Computed values

- alpha-quartz SiO2 [P3221], at 3 GPa: GGA-PBEsol lowest optical phonon at the zone centre (negative if imaginary) 134.8 cm⁻¹, mean linear thermal expansion coefficient at 300 K 8.323 10⁻⁶/K, thermal expansion coefficient across the c axis at 300 K 9.836 10⁻⁶/K, thermal expansion coefficient along the c axis at 300 K 5.297 10⁻⁶/K, mean Grüneisen parameter at 300 K 0.569, heat capacity at constant pressure at 300 K 44.76 J/(mol K) [measured: SiO2 (alpha, P3121) at ambient pressure: heat capacity = 44.43 J/(mol K) (298 K); SiO2 (quartz, P3121) at ambient pressure: linear thermal expansion coefficient = 14 10⁻⁶/K (293 to 473 K), linear thermal expansion coefficient = 14 10⁻⁶/K (in the basal plane, typical value), linear thermal expansion coefficient = 7.8 10⁻⁶/K (along c, 298 K), Grüneisen parameter = 0.667]
- TiB [Cmcm]: r²SCAN lowest optical phonon at the zone centre (negative if imaginary) 314.6 cm⁻¹, mean linear thermal expansion coefficient at 300 K 5.745 10⁻⁶/K, mean Grüneisen parameter at 300 K 1.313, heat capacity at constant pressure at 300 K 36.16 J/(mol K), entropy at 298.15 K 27.60 J/(mol K) [measured: TiB (Pnma): linear thermal expansion coefficient = 8.6 10⁻⁶/K, standard entropy = 30 J/(mol K) (298 K)]
- Hf₂Ta₂C₃N [Pmmm]: GGA-PBEsol lowest optical phonon at the zone centre (negative if imaginary) 111.1 cm⁻¹, mean linear thermal expansion coefficient at 300 K 5.552 10⁻⁶/K, mean Grüneisen parameter at 300 K 1.777, heat capacity at constant pressure at 300 K 152.64 J/(mol K), entropy at 298.15 K 166.88 J/(mol K)
- Ga2Al3As5 [C2]: PET-OMAD-S (machine-learned potential) lowest optical phonon at the zone centre (negative if imaginary) 85.72 cm⁻¹, mean linear thermal expansion coefficient at 300 K 4.454 10⁻⁶/K, mean Grüneisen parameter at 300 K 0.533, heat capacity at constant pressure at 300 K 226.8 J/(mol K), entropy at 298.15 K 304.2 J/(mol K)
- Ca2PI [R-3m]: LDA lowest optical phonon at the zone centre (negative if imaginary) 78.46 cm⁻¹, mean linear thermal expansion coefficient at 300 K 16.89 10⁻⁶/K, thermal expansion coefficient across the c axis at 300 K 14.60 10⁻⁶/K, thermal expansion coefficient along the c axis at 300 K 21.45 10⁻⁶/K, mean Grüneisen parameter at 300 K 1.451, heat capacity at constant pressure at 300 K 95.88 J/(mol K)
- ordered Ga₀.₅Al₀.₅Sb [I4̄2d]: PET-OMAD-S (machine-learned potential) lowest optical phonon at the zone centre (negative if imaginary) 59.51 cm⁻¹, mean linear thermal expansion coefficient at 300 K 5.554 10⁻⁶/K, mean Grüneisen parameter at 300 K 0.600, heat capacity at constant pressure at 300 K 46.74 J/(mol K), entropy at 298.15 K 72.32 J/(mol K)
- Hf₂TiC₃ [I4/mmm]: GGA-PBEsol lowest optical phonon at the zone centre (negative if imaginary) 136.8 cm⁻¹, mean linear thermal expansion coefficient at 300 K 5.734 10⁻⁶/K, mean Grüneisen parameter at 300 K 1.632, heat capacity at constant pressure at 300 K 112.38 J/(mol K), entropy at 298.15 K 107.76 J/(mol K)
- PtPd2 [I4/mmm]: r²SCAN lowest optical phonon at the zone centre (negative if imaginary) 111.8 cm⁻¹, mean linear thermal expansion coefficient at 300 K 10.77 10⁻⁶/K, mean Grüneisen parameter at 300 K 2.498, heat capacity at constant pressure at 300 K 77.40 J/(mol K), entropy at 298.15 K 116.70 J/(mol K)
- ordered Ba₀.₅Ca₀.₅S [R3̄m]: GGA-PBEsol lowest optical phonon at the zone centre (negative if imaginary) 107.6 cm⁻¹, mean linear thermal expansion coefficient at 300 K 13.52 10⁻⁶/K, thermal expansion coefficient across the c axis at 300 K 13.94 10⁻⁶/K, thermal expansion coefficient along the c axis at 300 K 12.69 10⁻⁶/K, mean Grüneisen parameter at 300 K 1.460, heat capacity at constant pressure at 300 K 48.04 J/(mol K)
- BaAl₂Te₄ [I422]: r²SCAN lowest optical phonon at the zone centre (negative if imaginary) 30.37 cm⁻¹, mean linear thermal expansion coefficient at 300 K 14.72 10⁻⁶/K, thermal expansion coefficient across the c axis at 300 K 18.45 10⁻⁶/K, thermal expansion coefficient along the c axis at 300 K 7.266 10⁻⁶/K, mean Grüneisen parameter at 300 K 0.971, heat capacity at constant pressure at 300 K 166.95 J/(mol K)
- Be₅Ti [P6/mmm]: GGA-PBEsol lowest optical phonon at the zone centre (negative if imaginary) 286.1 cm⁻¹, mean linear thermal expansion coefficient at 300 K 9.219 10⁻⁶/K, thermal expansion coefficient across the c axis at 300 K 8.888 10⁻⁶/K, thermal expansion coefficient along the c axis at 300 K 9.881 10⁻⁶/K, mean Grüneisen parameter at 300 K 1.215, heat capacity at constant pressure at 300 K 100.02 J/(mol K)
- monoclinic AlNbO₄: PET-OMAD-S (machine-learned potential) lowest optical phonon at the zone centre (negative if imaginary) 118.9 cm⁻¹, mean linear thermal expansion coefficient at 300 K 3.635 10⁻⁶/K, mean Grüneisen parameter at 300 K 0.778, heat capacity at constant pressure at 300 K 106.86 J/(mol K), entropy at 298.15 K 92.16 J/(mol K) [measured: heat capacity = 98.88 J/(mol K) (polycrystal, 273 K, DSC)]
- L12 VRh₃: PET-OMAD-S (machine-learned potential) lowest optical phonon at the zone centre (negative if imaginary) 137.4 cm⁻¹, mean linear thermal expansion coefficient at 300 K 8.741 10⁻⁶/K, mean Grüneisen parameter at 300 K 2.390, heat capacity at constant pressure at 300 K 95.04 J/(mol K), entropy at 298.15 K 118.40 J/(mol K)
- Ta₃In [P4/mmm]: GGA-PBEsol lowest optical phonon at the zone centre (negative if imaginary) 110.7 cm⁻¹, mean linear thermal expansion coefficient at 300 K 7.288 10⁻⁶/K, mean Grüneisen parameter at 300 K 1.673, heat capacity at constant pressure at 300 K 98.72 J/(mol K), entropy at 298.15 K 151.88 J/(mol K)
- Cr3Si-type Nb₃Sb, P = 4 GPa: PET-OMAD-S (machine-learned potential) lowest optical phonon at the zone centre (negative if imaginary) 112.3 cm⁻¹, mean linear thermal expansion coefficient at 300 K 7.635 10⁻⁶/K, mean Grüneisen parameter at 300 K 1.884, heat capacity at constant pressure at 300 K 95.48 J/(mol K), entropy at 298.15 K 127.64 J/(mol K) [measured: Nb0.75Sb0.25 (alloy, Pm-3n) at ambient pressure: heat capacity = 24.45 J/(mol K) (300 K, heat-pulse calorimetry)]
- ordered AlP₀.₄As₀.₄Sb₀.₂ [Imm2]: r²SCAN lowest optical phonon at the zone centre (negative if imaginary) 65.79 cm⁻¹, mean linear thermal expansion coefficient at 300 K 3.542 10⁻⁶/K, mean Grüneisen parameter at 300 K 0.524, heat capacity at constant pressure at 300 K 43.22 J/(mol K), entropy at 298.15 K 51.82 J/(mol K)
- PtIrSi [F4̄3m]: LDA lowest optical phonon at the zone centre (negative if imaginary) 189.5 cm⁻¹, mean linear thermal expansion coefficient at 300 K 6.128 10⁻⁶/K, mean Grüneisen parameter at 300 K 1.952, heat capacity at constant pressure at 300 K 68.34 J/(mol K), entropy at 298.15 K 87.72 J/(mol K)
- Au₂As [Fm3̄m]: GGA-PBEsol lowest optical phonon at the zone centre (negative if imaginary) 77.92 cm⁻¹, mean linear thermal expansion coefficient at 300 K 15.94 10⁻⁶/K, mean Grüneisen parameter at 300 K 2.621, heat capacity at constant pressure at 300 K 77.01 J/(mol K), entropy at 298.15 K 169.83 J/(mol K)
- GeSn [Pmma]: GGA-PBEsol lowest optical phonon at the zone centre (negative if imaginary) 45.79 cm⁻¹, mean linear thermal expansion coefficient at 300 K 6.511 10⁻⁶/K, mean Grüneisen parameter at 300 K 0.727, heat capacity at constant pressure at 300 K 47.90 J/(mol K), entropy at 298.15 K 77.60 J/(mol K)
- calcite-type ZnCO₃: GGA-PBEsol lowest optical phonon at the zone centre (negative if imaginary) 150.5 cm⁻¹, mean linear thermal expansion coefficient at 300 K 10.90 10⁻⁶/K, mean Grüneisen parameter at 300 K 1.460, heat capacity at constant pressure at 300 K 80.05 J/(mol K), entropy at 298.15 K 80.85 J/(mol K) [measured: linear thermal expansion coefficient = 23.51 10⁻⁶/K (calcite type, along c, 298 K), heat capacity = 80.52 J/(mol K) (smithsonite, single crystal, 298 K), standard entropy = 82.4 J/(mol K) (smithsonite, 298 K)]
- CdAlBiTe [R3m]: r²SCAN lowest optical phonon at the zone centre (negative if imaginary) 32.51 cm⁻¹, mean linear thermal expansion coefficient at 300 K 6.602 10⁻⁶/K, thermal expansion coefficient across the c axis at 300 K 6.351 10⁻⁶/K, thermal expansion coefficient along the c axis at 300 K 7.104 10⁻⁶/K, mean Grüneisen parameter at 300 K 0.711, heat capacity at constant pressure at 300 K 95.52 J/(mol K)
- B₃PAsSb [Cm]: PET-OMAD-S (machine-learned potential) lowest optical phonon at the zone centre (negative if imaginary) 138.1 cm⁻¹, mean linear thermal expansion coefficient at 300 K 3.332 10⁻⁶/K, mean Grüneisen parameter at 300 K 0.663, heat capacity at constant pressure at 300 K 103.08 J/(mol K), entropy at 298.15 K 99.48 J/(mol K)
- MgLu₃O [Pm3̄m]: PET-OMAD-S (machine-learned potential) lowest optical phonon at the zone centre (negative if imaginary) 92.85 cm⁻¹, mean linear thermal expansion coefficient at 300 K 13.54 10⁻⁶/K, mean Grüneisen parameter at 300 K 1.599, heat capacity at constant pressure at 300 K 119.05 J/(mol K), entropy at 298.15 K 185.85 J/(mol K)
- ordered Mg₀.₅Cd₀.₅GeP₂ [I4̄]: PET-OMAD-S (machine-learned potential) lowest optical phonon at the zone centre (negative if imaginary) 70.80 cm⁻¹, mean linear thermal expansion coefficient at 300 K 4.654 10⁻⁶/K, mean Grüneisen parameter at 300 K 0.582, heat capacity at constant pressure at 300 K 88.52 J/(mol K), entropy at 298.15 K 113.32 J/(mol K)